metacinnabar (mercury sulfide) was studied in LDA, where its average volume per atom equals 24.7 Å^3/atom. Experiment gives it a volume of 25.05 Å³/atom (diffraction).
Ge<sub>2</sub>Si in I4<sub>1</sub>/amd (+2% biaxial strain in the (001) plane) was studied in PBE, where its average volume per atom equals 23.3 Å^3/atom.
Cs<sub>2</sub>Mg<sub>3</sub>Sb<sub>4</sub>Sn in P4<sub>2</sub>/mcm was studied in PBE, where its average volume per atom equals 36.4 Å^3/atom.
Within revPBE, C15 CaNi<sub>2</sub> in Fd-3m is found to have an average volume per atom of 16.0 Å^3/atom.
silver bromide in P-3m1 was studied in vdW-DF-cx, where its average volume per atom equals 26.9 Å^3/atom. When AgBr (Fm-3m) is measured, the volume is 24.07 Å³/atom (diffraction).
Within r2SCAN, MnPSc in P-62m is found to have an average volume per atom of 15.4 Å^3/atom.
alpha-titanium was studied in PBE, where its average volume per atom equals 17.4 Å^3/atom. As measured, it has a volume of 17.66 Å³/atom (diffraction).
strontium plumbate in R3c was studied in r2SCAN, where its average volume per atom equals 14.9 Å^3/atom. Measurements on SrPbO3 (Pnma) find a volume of 14.54 Å³/atom (diffraction).